Simulation summary

Task: estimate the r²SCAN result for N substituting for O (6-fold site) in Ba2SrRuO6 (I4/m) (1 in 24) (remark: not the ground state).
Answer: DOS within ~0.4 eV of EF 0.285 states/eV per atom, spin polarization ratio near the Fermi energy 92.25 %, total magnetization of the cell 7 μB and largest atomic spin magnetic moment 1.229 μB

Task: estimate the r²SCAN result for MnGaSn intermetallic (I4/mmm) (spin-unpolarized).
Answer: DOS within ~0.4 eV of EF 0.874 states/eV per atom and total energy relative to the ferromagnetically initialized calculation 984.9 meV per Mn atom

Task: estimate the r2SCAN+SOC result for a Ga-for-Zn substitution (6-fold site) in SrZn5 intermetallic (P6/mmm) (on 1 of 30 sublattice sites).
Answer: DOS within ~0.4 eV of EF 0.347 states/eV per atom

Q: What does r²SCAN give for a neutral vacancy on the O sublattice (next to 2 Ir and 1 Ti) in titanium iridium oxide TiIrO4 (Pmn21) (supercell size: 48 atoms) (remark: doubtful: the average over energy may be far from the value at the Fermi level itself, and can even change the other way)?
A: The DOS within ~0.4 eV of EF is 0.316 states/eV per atom.

Task: estimate the PBEsol result for a neutral vacancy on the B sublattice in calcium ruthenium zinc boride CaRu2Zn2B (P4/mmm) (supercell size: 24 atoms).
Answer: DOS within ~0.4 eV of EF 0.819 states/eV per atom

Q: What does HISS give for neutral interstitial Ge in lanthanum gallium germanide LaGa2Ge2 (P-3m1) (supercell size: 30 atoms)?
A: The DOS within ~0.4 eV of EF is 0.255 states/eV per atom.

Q: What does r²SCAN give for Fe2BC3 (Fmm2) (cell parameters taken from Ru2BC3)?
A: The DOS within ~0.4 eV of EF is 0.398 states/eV per atom, the spin polarization ratio near the Fermi energy is -65.94 % and the largest atomic spin magnetic moment is 2.990 μB.

Task: estimate the PBEsol result for Mn6S4SeTe (Cm) (remark: not the ground state).
Answer: DOS within ~0.4 eV of EF 0.625 states/eV per atom, spin polarization ratio near the Fermi energy -21.44 % and largest atomic spin magnetic moment 4.189 μB

Task: estimate the r2SCAN+SOC result for Ge10SiC (Cm) (at 4 GPa).
Answer: DOS within ~0.4 eV of EF 0.076 states/eV per atom

Q: What does r²SCAN give for HfZrTiNi4As2P2 (Pm) (remark: doubtful: the average over energy may be far from the value at the Fermi level itself, and can even change the other way)?
A: The DOS within ~0.4 eV of EF is 0.347 states/eV per atom.

Task: estimate the r2SCAN+SOC result for Zn substituting for Si (next to 3 Co, 4 Hf, 1 Nb and 1 Si) in HfNbCoSi2 (C2/m) (1 in 12).
Answer: DOS within ~0.4 eV of EF 0.567 states/eV per atom

Q: What does HSE06 give for Nb2AlW12 intermetallic (I4/m)?
A: The DOS within ~0.4 eV of EF is 0.479 states/eV per atom.

Q: What does PBEsol give for the zirconium chromium aluminum carbide Zr2Cr2AlC3 (P63/mmc) (cell parameters taken from Ti2Cr2AlC3)?
A: The DOS within ~0.4 eV of EF is 0.550 states/eV per atom.

Q: What does HSE06+D3(BJ) give for a neutral Ta-on-Pt antisite defect (next to 3 S and 3 Se) in Pt2TaS2Se4 (P3m1) (supercell size: 36 atoms)?
A: The DOS within ~0.4 eV of EF is 0.290 states/eV per atom.

Task: estimate the HSE06 result for YAuZn intermetallic (Pnma).
Answer: DOS within ~0.4 eV of EF 0.492 states/eV per atom

Q: What does HISS give for the manganese platinum phosphide MnPt5P (P4/mmm)?
A: The DOS within ~0.4 eV of EF is 0.305 states/eV per atom, the spin polarization ratio near the Fermi energy is 1.67 % and the largest atomic spin magnetic moment is 4.505 μB.
Experiment gives it an ordered moment of 3.051 μB (for Mn, 9 K, powder neutron diffraction).